First-principles data

cubic Hf1 Ni4 Zr1 [F-43m]; HSE12s+SOC; near-Fermi-level density of states (DOS, window half-width ≈ 0.2 eV): 0.433 states/eV per atom
monoclinic Ag1 S1 Se1 Y1 [P2_1]; r²SCAN + SOC; intrinsic charge-carrier density (ni, 900 K): 7e+15 per cm³
tetragonal Al4 Au3 Rh1 Y2 [P-4m2]; DFT (r2SCAN); mean Bader basin volume V_Bader of Y: 16.1 Å3; mean Bader basin volume V_Bader of Rh: 25.5 Å3; mean Bader basin volume V_Bader of Au: 32.9 Å3; mean Bader basin volume V_Bader of Al: 8.1 Å3
(010)-oriented monoclinic Ca2 Cl3 O2 surface [C2/m], 10.0 Å film; DFT-PBEsol; specific surface energy: 0.4 J/m²
orthorhombic Ca3 In4 Sn1 [Cmcm]; DFT (r2SCAN) (remark: metallic, and in good metals electrons carry most of the heat); K/μ: 1.94; longitudinal elastic wave velocity (vl): 3.73 km/s; shear wave velocity: 2.06 km/s; average speed of sound: 2.30 km/s; T_Debye: 225 K; theoretical minimum κL: 0.47 W/m-K
triclinic C4H8N2O2Se [P-1], +1% biaxial strain in the (010) plane; HSE06+D3 (remark: doubtful); effective mass of electrons: 3.12 m0
monoclinic Bi3 Cu1 O6 [P2/m]; MACE-MPA-0 (machine-learned potential) (remark: without LO-TO splitting); maximum zone-center phonon frequency (no LO-TO splitting): 525 1/cm
monoclinic NaSbS2, p-type conduction; r²SCAN + SOC; (S²σ/τ)_max at T = 300 K: 3.4 ×10¹⁰ W/(m K² s); (S²σ/τ)_max at T = 600 K: 13 ×10¹⁰ W/(m K² s); (S²σ/τ)_max at T = 900 K: 24 ×10¹⁰ W/(m K² s)
(110)-oriented monoclinic O6 Si2 Ti1 surface [C2/c]; DFT (r2SCAN); valence band maximum below the vacuum level: 7.8 eV
K4Mg2PbSn [Amm2]; DFT (r2SCAN); Mg–Sn nearest-neighbor distance: 2.79 Å; Mg–Pb nearest-neighbor distance: 2.83 Å; distance between nearest potassium atoms: 3.77 Å; K–Sn nearest-neighbor distance: 3.79 Å
LuCu2O4 [C2/c]; DFT (r2SCAN); effective mass of holes in the b direction: 3.2 m0; valence-band hole effective mass at an angle of 13° to the reciprocal axis a*: 4.1 m0; mh at 13° to [001]: 12 m0
monoclinic Au4 La3 Zn2 [C2/m]; DFT (r2SCAN); Drude plasma frequency: 3.90 eV; rms electron group velocity at EF: 4.34 ×10⁵ m/s; ρ0 × λ: 16.5 ×10⁻¹⁶ Ω m²; smallest principal plasma frequency: 3.24 eV; ωp,max: 4.26 eV; ρ0λ along the best axis: 14.2 ×10⁻¹⁶ Ω m²
Sn0.3333O0.6667 glass, vacancy on the O site (VO), mean over sites; DFT (r2SCAN) (remark: the same calculation in HSE06 failed its lab check; a learned potential made the glass); E(0/2+) - E_VBM: 1.61 eV
ammonium cobalt Tutton salt ((NH4)2Co(SO4)2·6H2O); r²SCAN+U+rVV10; formation enthalpy: -1.1 eV per atom
Ga7P4As3 [R3m]; DFT-PBEsol (remark: without LO-TO splitting); maximum zone-center phonon frequency (no LO-TO splitting): 374 1/cm
α-La2S3; DFT (r2SCAN); electron-phonon coupling strength calculated with r2SCAN for 0.1 added electrons per atom: 0.45; logarithmic average phonon frequency ω_log at a doping of 0.1 electrons per atom in r2SCAN: 15.8 meV; superconducting Tc from an anisotropic r2SCAN calculation with 0.1 extra electrons/atom: 1.3 K; superconducting critical temperature Tc with 0.1 added electrons per atom in r2SCAN: 1.2 K
monoclinic CH5NSe2 [Pc], at 4 GPa; BEEF-vdW; average volume per atom: 13 Å³/atom
Co2CrTi3(PO4)6 [R3]; r²SCAN+U; net spin moment: 0.3 μB/atom
enargite-type Cu3PSe4; DFT (r2SCAN); DOS effective mass md* of the conduction band: 0.11 m0; electron effective density of states (Nc) at 300 K: 9.4e+17 per cm³; gap to the next-higher conduction band: 0.32 eV; mh*: 0.68 m0; effective hole mass for density of states calculations: 0.87 m0; hole effective density of states (Nv) at 300 K: 2e+19 per cm³
CaNiRuAs2 [I-4m2], 99Ru Mössbauer spectrum; DFT (r2SCAN); Ru isomer shift δ (vs. Ru metal): -0.46 mm/s; Ru quadrupole coupling constant: -0.02 mm/s; electric field gradient Vzz at Ru: -0.21 ×10²¹ V/m²; η of the EFG at Ru: 0.00
glassy B25Co22Fe53; DFT (r2SCAN) (remark: a learned potential made the glass); gravimetric density: 7.527 g cm⁻³; average CN: 12.085; average bond length: 2.422 Å; formation energy per atom: -0.015 eV per atom
(100)-oriented orthorhombic Co1 Y3 surface [Pnma], top layer 2 Y, then Co; DFT (r2SCAN); displacement of surface yttrium atoms away from the middle of the slab: -0.25 Å
rhombohedral Li1 O6 Sb1 Sr3 [R-3c]; hybrid DFT (HSE06); calculated band gap Eg: 5.1 eV
Ca2RhF8 [C2/m]; DFT (r2SCAN); electric field gradient Vzz at Ca: 2.41 ×10²¹ V/m²; η of the EFG at Ca: 0.41; magnitude of the Ca quadrupole coupling constant: 2.38 MHz; highest-frequency Ca NQR line: 0.500 MHz; electric field gradient Vzz at Rh: -21.3 ×10²¹ V/m²; η of the EFG at Rh: 0.51
monoclinic Si [P2_1/m]; hybrid DFT (HSE06); calculated band gap Eg: 1.4 eV [measured: Si (diamond cubic, Fd-3m): band gap = 1.1 eV]
monoclinic N3 Nb1 Sr2 [C2/c], antisite Nb on the Sr sublattice (NbSr), site 8f at 0.23 0.12 0.42, in the growth that favours it most; r²SCAN with HSE06 band edges; defect formation energy ΔHD,q (q = +3, EF = EV): -3.94 eV; defect formation energy ΔHD,q (q = 0, EF = EV): 3.18 eV; defect formation energy ΔHD,q (q = -1, EF = EV): 6.20 eV
orthorhombic Cu1 Ni1 Ti1 [Pnma]; DFT (r2SCAN); mean Bader basin volume V_Bader of Ti: 9.6 Å3; mean Bader basin volume V_Bader of Ni: 14.5 Å3; mean Bader basin volume V_Bader of Cu: 13.8 Å3
monoclinic Ag11 In9 [P2/m]; DFT (r2SCAN); distance between nearest silver atoms: 2.76 Å; Ag–In nearest-neighbor distance: 2.79 Å
orthorhombic B2 C5 Li1 N1 [Imm2]; derived from diffusion Monte Carlo on cohesion (with LDA's fixed nodes) and from the RPA on formation and cohesion (on r²SCAN's orbitals); RPA underestimate of E_coh: 0.43 eV per atom
monoclinic Ga1 Li1 N2 Sr1 [C2/m]; hybrid DFT (HSE06); calculated band gap Eg: 3.2 eV
(0001)-oriented rhombohedral Al2 C3 Hf5 surface [R-3m], top layer Hf, then C; DFT (r2SCAN); workfunction: 4.7 eV
tetragonal Rh2 Ti3 [P4/mmm]; DFT (r2SCAN); bare intraband plasma frequency ħω_p: 4.10 eV; minimum unscreened plasma energy over polarizations: 2.45 eV; energy of the lowest plasmon mode: 10.58 eV; solar absorptivity of the opaque material: 41 %; visible light transmission (VLT) through a 10 nm film: 29 %; width of the hyperbolic region: 0.00 eV